| Crystal | Space group | System | Functional | Calculated VBM–CBM gap [eV] | measured |
|---|---|---|---|---|---|
| NaAg₂CrBr₆ | #146 | - | r2SCAN+U+rVV10 | 1.30 | - |
| Cs₃Rb₂AtO₆ | #12 | - | HSE06 | 2.61 | - |
| SrNbNO₂ | #99 | - | HSE06 | 3.00 | SrNbNO2 (alloy, I4/mcm): band gap = 1.9 eV (optical absorption edge) |
| LaNbRh2Sb2 | Pmn21 | - | HSE06 | 1.02 | - |
| HgZnSn2P4 | I-4 | - | HSEsol | 1.10 | - |
| FeCo4Ni8 | C2/m | at 6 GPa | HSE06 | 0.00 | - |
| corundum-type Mg₄Ta₂O₉ | - | +1.5% biaxial strain parallel to (0001) | HSE06 | 5.79 | - |
| KNaGa₂BiSb₇ | #31 | - | HSE06 | 0.69 | - |
| Mn₂GeAl | #123 | - | HSE06 | 0.00 | - |
| PbMoF6 | I4/m | - | PBEsol+SOC | 0.00 | - |
| NaSc3In2Se6 | Cmcm | - | r2SCAN | 0.73 | - |
| Cs₂PoF₆ | #164 | - | HSE06 | 6.02 | - |